With PBEsol, we obtain for B1 KF an a of 5.300 angstrom, a theoretical density of 2.592 g/cc, a ⟨d$_{NN}$⟩ of 2.650 angstrom, a smallest first-neighbour distance of fluorine of 2.650 angstrom and a largest F–ligand distance in the first coordination shell of 2.650 angstrom. When KF (Fm-3m) is measured, a = 5.347 Å (298 K) and the density is 2.5 g/cm³ (specific gravity).

With PBEsol, we obtain for Ga2AlN3 (I-4m2) an a of 3.156 angstrom, a c-axis lattice parameter of 13.34 angstrom, a theoretical density of 5.210 g/cc and a ⟨d$_{NN}$⟩ of 1.921 angstrom.

Calculations on ceria (CeO$_{2}$) (at a pressure of 2 GPa) with PBEsol yield an a of 5.380 angstrom, a theoretical density of 7.343 g/cc, a ⟨d$_{NN}$⟩ of 2.329 angstrom, a smallest first-neighbour distance of cerium of 2.329 angstrom, a largest Ce–ligand distance in the first coordination shell of 2.329 angstrom and a ΔV/V$_{0}$ of -1.002 %. Experimentally, CeO2 (Fm-3m) at ambient pressure has a density of 7132 kg/m³ (296 K). Experimentally, CeO2 (fluorite, Fm-3m) at ambient pressure has a = 5.411 Å (powder, after six TPR/OSC redox cycles, XRD).

With PBEsol, we obtain for AlBPSb (P3m1) (at 3 GPa) an a of 3.712 angstrom, a c-axis lattice parameter of 6.284 angstrom, a theoretical density of 4.218 g/cc, a ⟨d$_{NN}$⟩ of 2.136 angstrom, a smallest first-neighbour distance of phosphorus of 1.971 angstrom and a largest P–ligand distance in the first coordination shell of 1.971 angstrom.

With PBE+D3(BJ), we obtain for a Sn substitutional on In (6-fold site) in rhombohedral ZnIn$_{2}$S$_{4}$ (Sn doping level: 12.5%) an a of 3.893 angstrom, a c-axis lattice parameter of 36.59 angstrom, an average distance from the dopant site to its 6 nearest neighbors of 2.707 angstrom and a ΔV/V (per-atom volumes) of 0.745 %.

Calculations on T2-MgAl2C2 (P-3m1) (-0.8% biaxial strain in the (11-20) plane) with PBEsol yield an a of 3.357 angstrom, a c-axis lattice parameter of 5.726 angstrom, a theoretical density of 3.022 g/cc, a ⟨d$_{NN}$⟩ of 2.090 angstrom, a smallest first-neighbour distance of carbon of 1.996 angstrom and a largest C–ligand distance in the first coordination shell of 2.187 angstrom. When unstrained MgAl2C2 (P-3m1) is measured, a = 3.377, c = 5.817 Å (298 K, diffraction).

With PBE, we obtain for a Se substitutional on As (1-fold site) in tetragonal RbHg$_{4}$As$_{3}$ (P4/mmm) (Se doping level: 8.33%) an a of 5.345 angstrom, a c-axis lattice parameter of 8.040 angstrom, a mean dopant–nearest-neighbour distance of 2.439 angstrom and a ΔV/V (per-atom volumes) of 3.727 %.

Calculations on trigonal AlBNP (P3m1) ([1$\bar{1}$00] axis strained uniaxially by -1%) with PBEsol yield an a of 3.133 angstrom, a c-axis lattice parameter of 5.312 angstrom, a theoretical density of 3.025 g/cc, a ⟨d$_{NN}$⟩ of 1.761 angstrom, a smallest first-neighbour distance of boron of 1.593 angstrom and a largest B–ligand distance in the first coordination shell of 1.593 angstrom.